First-principles data

r²SCAN+rVV10 predicts that BeLiSb (P6_3mc, #186) has a cell volume per atom of 16.8 Å3/atom. Experiment gives it a volume of 16.78 Å³/atom (diffraction). DFT-r2SCAN predicts that Pb4InAc2Li3 (P-4m2, #115) has a cell volume per atom of 26.9 Å3/atom. DFT-PBEsol gives Ga2In4As3Sb3 (P3m1, #156) (+1% uniaxial strain parallel to [1-100]) a cell volume per atom of 29.6 Å3/atom. DFT-r2SCAN predicts that InNi2La (R-3m, #166) has a cell volume per atom of 20.1 Å3/atom.